1. InPt5 (Cmmm, No. 65), (010)-oriented surface, 17.9 Å film: r2SCAN surface energy per unit area 1.96 J m-2
2. Ag6Au5Sn (Immm): r2SCAN density of states at the Fermi level with spin-orbit coupling 0.27 per eV per atom
3. InCdRbF6 (Imma, No. 74): r2SCAN effective mass of holes in the a direction 1.0 m0, m*_h,∥c 3.8 m0, effective hole mass parallel to b 5.8 m0
4. amorphous GeO2, Co on Ge's site, mean over sites: HSE06 (remark: this method failed its lab check; a learned potential made the glass) effective on-site correlation energy U at charge -1 2.16 eV
5. B4As3P (I-42m): r2SCAN E_f -0.19 eV atom⁻¹
6. Cs3Ga7Si6Sb4 (F-43m): r²SCAN+rVV10 density ρ 5.06 g cm⁻³, ΔE vs. competing phases 59 meV per atom, E_coh 3.37 eV atom⁻¹
7. Se0.72Ge0.15In0.13 glass: r²SCAN+rVV10 (remark: a learned potential made the glass; this method failed its lab check; its conductivities tend to be low) AF thermal conductivity at 600 K 0.145 W/m·K
8. ordered SnS0.5Se1.5 (C2, No. 5): PBEsol (remark: doubtful) static k value 13.7
9. KNb0.5Sb0.5O3–KTaO3 heterointerface, coherently strained to (001)-oriented K0.5Ag0.5TaO3: a dielectric-dependent hybrid + spin-orbit coupling (remark: this method failed a lab check: barrier for electrons) conduction band lineup (second layer measured from the first layer) -0.623 eV
10. GaInS3 (P61, No. 169), -2% biaxial strain in the (0001) plane: r2SCAN theoretical min. direct gap 2.651 eV; vs experimental value: unstrained GaInS3 (P61): band gap = 2.73 eV (imaging spectroscopic ellipsometry)
11. titanite-type TaAlCaO5, Mn at the Ta position (Mn(Ta)): HSE06 ε(0/-1) − E_v 0.57 eV, E_c − ε(0/-1) 4.97 eV, ε(-1/-2) − E_v 3.27 eV, E_c − ε(-1/-2) 2.27 eV, ε(-2/-3) − E_v 4.33 eV
12. AgZn6Al3 (P-3m1): r2SCAN shortest Zn–Zn distance 2.66 angstrom, nearest-neighbour Zn–Al distance 2.71 angstrom, nearest-neighbour Ag–Zn distance 2.74 angstrom
13. Pt2LaBa (P4/mmm, No. 123): r2SCAN imaginary part of the dielectric constant due to interband transitions at 0.5 eV 11, imaginary part of the dielectric constant due to interband transitions at 0.75 eV 13, imaginary part of the dielectric constant due to interband transitions at 1 eV 8.7, imaginary part of the dielectric constant due to interband transitions at 1.25 eV 5.9, imaginary part of the dielectric constant due to interband transitions at 1.5 eV 9.8, imaginary part of the dielectric constant due to interband transitions at 2 eV 20
14. Ba2Cu3O4Cl2 (I4/mmm): vdW-DF-cx local spin moment on Cu 0.42 Bohr magnetons; vs experimental value: ordered moment = 0.61 μB (for Cu, the larger of two copper sites' nearly equal moments, at 5 K, by neutron diffraction, on a powder)
15. KOsCl2F6 (Pmmn): r²SCAN+rVV10 Curie-Weiss temperature θ_CW -3.0 K
16. InZn2Zr6 (Immm, No. 71): r2SCAN E_f -0.18 eV atom⁻¹
17. InGaZnO4 (P2/m), Ga on Zn's site next to Zn on Ga's site, an ordered alloy: HSE06 E_bind for (Ga(Zn)–Zn(Ga))^{+1} formed from Ga(Zn)^{+1} + Zn(Ga)^{0} (positive means attraction) 0.10 eV, E_bind for (Ga(Zn)–Zn(Ga))^{0} formed from Ga(Zn)^{+1} + Zn(Ga)^{-1} (positive means attraction) 0.52 eV
18. Au4CuSc (P4/mmm, No. 123): r2SCAN absorption cross section per unit volume of a small sphere in water from 400 to 700 nm 19 μm²/μm³, absorption cross section per unit volume of a small sphere in water from 700 to 1350 nm 5.9 μm²/μm³
19. Ag6OF4 (Cc): r2SCAN volume 15.3 Å^3/atom
20. alpha-P3N5 (C2/c), electrons: HSE06 + spin-orbit coupling Seebeck coefficient (1e+18 cm⁻³ doping, 300 K) -610 uV/K, Seebeck coefficient (1e+19 cm⁻³ doping, 300 K) -412 uV/K, Seebeck coefficient (1e+20 cm⁻³ doping, 300 K) -221 uV/K
21. InTiPd2 (P4/mmm, No. 123): r2SCAN bulk resistivity times mean free path along the axis where the product is largest 30.0 ×10⁻¹⁶ Ω m²
22. Bi4Ba8O17 (P1, No. 1): r2SCAN bulk elastic modulus 79 GPa
23. PuYK2Te4 (P2/m, No. 10): r²SCAN+rVV10 theoretical minimum direct energy gap 0.90 eV, theoretical band gap including spin-orbit coupling 0.77 eV
24. InTl3Ba4As4 (Cm, No. 8): r²SCAN+D4 (remark: doubtful) average ε_∞ 11.70, mean long-wavelength refractive index 3.421